Simulation summary

- tetragonal Sc₂TiZnN (space group P4/mmm): GGA-PBEsol DOS near EF (about ±0.4 eV) 0.597 states/eV per atom
- trigonal AlGeO₃ (space group P3̄1m), at T = 300 K: r²SCAN single-grain lattice thermal conductivity κl (a axis, 100 nm grain) 21 W m⁻¹ K⁻¹, phonon thermal conductivity in the b direction inside one 100 nm grain 21 W m⁻¹ K⁻¹, lattice thermal conductivity along the c axis within a single 100 nm grain 8.0 W m⁻¹ K⁻¹
- orthorhombic Ta₂Ni₅Pd₅ (space group Pmmm): r²SCAN average volume per atom 13 Å3/atom
- monoclinic PdAg₂Au₈ (space group C2/m): r²SCAN palladium 4d density of states at the Fermi energy per eV per palladium atom 0.36, silver 4d density of states at the Fermi energy per eV per silver atom 0.047, gold 5d density of states at the Fermi energy per eV per gold atom 0.083
- Sc7BiP5 (space group Cmcm): r²SCAN mean Bader effective charge QB of Sc 1.57 e, mean Bader effective charge QB of Bi -1.70 e, mean Bader effective charge QB of P -1.85 e
- trigonal Cs₂LiPuBr₆ (space group P3̄m1): r2SCAN+U Pu-projected spin moment magnitude from a calculation with spin-orbit coupling 4.63 μ_B, spin contribution to the total magnetic moment with SOC 4.86 μB per formula unit
- CaCd₂As₂(0001) covered by KCl(100): r2SCAN+rVV10 interfacial work of separation 0.31 J/m^2, closest atomic contact across the interface 2.89 Å, interface dipole -0.93 eV
- hexagonal Y₃Au₇Sn₃ (space group P6₃/m): r²SCAN ħω_p 3.67 eV, root mean square (RMS) electron velocity on the Fermi surface 5.31 ×10⁵ m/s, ρλ 21.3 ×10⁻¹⁶ Ω m², ħω_p,min 3.46 eV, maximum plasma frequency 3.77 eV, best-axis ρλ 20.2 ×10⁻¹⁶ Ω m²
- rhombohedral Ba₄YMn₃O₁₂ (space group R3̄m), at T = 600 K: r2SCAN+U median mean free path (MFP) of heat-conducting phonons 3.8 nm, median vg of heat-carrying phonons 2.3 km/s, median lifetime of heat-carrying phonons 2.0 ps
- tetragonal V₅Mn₄Cu (space group P4/mmm), under an applied pressure of 3 GPa: GGA-PBEsol average volume per atom 11 Å3/atom
- rhombohedral ScPuSe₂ (space group R3̄m): r²SCAN E_f -1.9 eV per atom
- tetragonal Pb₉TiO₁₁ (space group P4): r2SCAN+rVV10 electron DOS mass mde 0.77 m_0, effective conduction band density of states (300 K) 1.7e+19 per cm³, CB1–CB2 separation 0.00 eV, mh 2.2 m_0, mh* (DOS) 3.1 m_0, effective density of states at the valence band edge at 300 K 1.4e+20 per cm³
- Sr2NbO3N (space group Cmcm): r²SCAN me* along c 0.16 m_0, me*[010] 0.29 m_0
- orthorhombic Zr₃Co₄Ge₂Si₂ (space group Immm): r²SCAN shear modulus μ 110 GPa, Young's modulus E 268 GPa
- orthorhombic ordered Hg₀.₂Zn₀.₈S₀.₆Te₀.₄ (space group Imm2): r²SCAN softest optical mode frequency at q = 0 (negative if unstable) 20.09 cm-1
- tetragonal PbCd₂HgSe₄ (space group I4̄2m): r²SCAN calculated Eg 1.4 eV
- triclinic C₈H₁₄ClGaN₆S₂ (space group P1̄), missing gallium atom (v_{Ga}): HSE charge-state transition level (0/−1) referenced to the VBM 0.77 eV, charge-state transition level (0/−1) under the CBM 1.50 eV
- La2MgZn4Al3 (space group P-4m2): r²SCAN real permittivity ε′ at 633 nm -1.0, optical dielectric constant (imaginary part, 633 nm) 26
- Li2ScPuSe4 (space group P2/m): r²SCAN magnetic moment per atom 0.6 μB/atom
- monoclinic BiSnF₅ (space group Cm): r²SCAN C46 -11.9 GPa
- monoclinic HfZrCoAs (space group P2₁/m): r²SCAN C44 108 GPa, C55 78.6 GPa, C66 103 GPa, C15 -15.5 GPa, C25 3.1 GPa, C35 -15.1 GPa
- tetragonal Ho₂Be₂SiO₇ (space group P4̄2₁m), electron carriers: HSE Seebeck coefficient α for a doping density of 1e+18/cm³ at 300 K -416 μV/K, Seebeck coefficient α for a doping density of 1e+19/cm³ at 300 K -224 μV/K, Seebeck coefficient α for a doping density of 1e+20/cm³ at 300 K -75 μV/K
- monoclinic ordered Ba₀.₂₅Sr₀.₅Ca₀.₂₅Se (space group P2/m): r2SCAN+rVV10 C11 82.5 GPa, C12 24.0 GPa, C13 31.9 GPa, C22 82.3 GPa, C23 32.0 GPa, C33 76.0 GPa
- cubic tin(IV) sulfide (space group Fd3̄m), ε = -3.6% along [001], all other strain components zero: r²SCAN calculated Eg 1.3 eV [observed: unstrained SnS2 (P-3m1): band gap = 2.28 eV (single crystal, XPS and inverse photoemission)]